{"formula": "orthorhombic Mo3Ge4Si2", "sg": "C222", "xc": "PET-MAD-S 1.6 (machine-learned potential)", "volume [Å³ per atom]": 14}
{"formula": "rhombohedral Ba2RhGe", "sg": "R3m", "xc": "r2SCAN", "volume [Å³ per atom]": 38}
{"formula": "MgZrZnAl", "sg": "Pmmm", "xc": "r2SCAN", "volume [Å³ per atom]": 18}
{"formula": "orthorhombic ordered Sb2Se0.5Te2.5", "sg": "Imm2", "xc": "SevenNet-0 (machine-learned potential)", "volume [Å³ per atom]": 32}
{"formula": "triclinic C28H32NiP2S2", "sg": "P-1", "xc": "r2SCAN+rVV10", "volume [Å³ per atom]": 10}
{"formula": "rhombohedral BeMg4SSe4", "sg": "R3m", "xc": "PET-OMat-S (machine-learned potential)", "volume [Å³ per atom]": 24}
{"formula": "CoAu4Mg3", "sg": "I4/mmm", "xc": "r2SCAN", "volume [Å³ per atom]": 17}
{"formula": "tetragonal SrZrAu2", "sg": "P4/mmm", "xc": "r2SCAN", "volume [Å³ per atom]": 24}
{"formula": "Ir2CoNi", "sg": "I-4m2", "xc": "HSE06", "volume [Å³ per atom]": 12}
{"formula": "monoclinic Tl2Mn2SnSe6", "sg": "C2/m", "xc": "r2SCAN+rVV10", "volume [Å³ per atom]": 26}
{"formula": "tetragonal CoMnFeS4", "sg": "P4122", "xc": "r2SCAN", "volume [Å³ per atom]": 17}
{"formula": "orthorhombic Ce2IrPtSi2", "sg": "Imm2", "case": "1:1 superlattice", "xc": "HSE06", "volume [Å³ per atom]": 20}
{"formula": "trigonal Ti3Ta3Al2C4", "sg": "P-3m1", "xc": "TM", "volume [Å³ per atom]": 13}
{"formula": "Si5Ge4Sn", "sg": "Imm2", "case": "+2.4% uniaxial strain along [001]", "xc": "GFN1-xTB (tight binding)", "volume [Å³ per atom]": 24}
{"formula": "monoclinic NbRh", "sg": "P2/m", "xc": "r2SCAN", "volume [Å³ per atom]": 16, "experimental value": "NbRh (P4/mmm): volume = 15.38 Å³/atom (diffraction)"}
{"formula": "orthorhombic NbV2Rh", "sg": "Ama2", "xc": "r2SCAN", "volume [Å³ per atom]": 15}
{"formula": "monoclinic Li2MnP2O7", "sg": "P21/c", "xc": "r2SCAN+U", "volume [Å³ per atom]": 11, "experimental value": "volume = 11.08 Å³/atom (295 K, diffraction)"}
{"formula": "AuCu4Mg4", "sg": "I4/mmm", "xc": "HSE06", "volume [Å³ per atom]": 16}
{"formula": "rhombohedral SrRh2Se4", "sg": "R-3m", "xc": "r2SCAN", "volume [Å³ per atom]": 23}
{"formula": "monoclinic Y6As3TeS2", "sg": "C2/m", "xc": "r2SCAN", "volume [Å³ per atom]": 24}
{"formula": "monoclinic ordered PtCoSi0.75Ge0.25", "sg": "Pm", "xc": "r2SCAN", "volume [Å³ per atom]": 13}
{"formula": "trigonal ordered Hg0.5Zn0.5S0.75Te0.25", "sg": "P3m1", "xc": "PET-OMAD-S (machine-learned potential)", "volume [Å³ per atom]": 24}
{"formula": "monoclinic Rb3Ta2AsS11", "sg": "Cc", "xc": "AM05", "volume [Å³ per atom]": 28, "experimental value": "volume = 25.67 Å³/atom (100 K, diffraction)"}
{"formula": "K3P", "sg": "P63/mmc", "xc": "PBEsol", "volume [Å³ per atom]": 34}